Simulation summary

## Br6Rb2Tc (space group Fm-3m, cubic)
r2SCAN meta-GGA results
volume: 32.9 Å³/atom

## ordered Si0.5Ge0.25Sn0.25 (space group P-4m2, tetragonal)
r2SCAN meta-GGA results
volume: 24.2 Å³/atom

## AuGeLa (space group P63mc, hexagonal)
r2SCAN+SOC results
volume: 23.8 Å³/atom
experimental value: volume = 23.45 Å³/atom (diffraction)

## CTiV (space group R3m, rhombohedral)
r2SCAN meta-GGA results
volume: 12.0 Å³/atom

## CdIn2Zr (space group I4/mmm, tetragonal)
r2SCAN meta-GGA results
volume: 21.9 Å³/atom

## Be3La2N8Si3 (space group P3, trigonal)
GGA-PBE results
volume: 12.1 Å³/atom

## Na2OSiTe2 (space group P21, monoclinic)
r2SCAN meta-GGA results
volume: 26.4 Å³/atom

## ordered InP0.5Sb0.5 (space group R3m, rhombohedral), +2% equibiaxial strain in (0001)
PET-OMat-S (machine-learned potential) results
volume: 32.3 Å³/atom

## GaGeHSr (space group P3m1, trigonal)
r2SCANh results
volume: 19.1 Å³/atom

## BrO3Rb (space group R3m, rhombohedral), +0.5% equibiaxial strain in (0001)
PET-OMAD-S (machine-learned potential) results
volume: 17.9 Å³/atom

## AlAs2B (space group R3m, rhombohedral), +0.8% equibiaxial strain in (0001)
GGA-PBEsol results
volume: 18.4 Å³/atom

## LuPt (space group P63/mmc, hexagonal)
GGA-PBE results
volume: 22.7 Å³/atom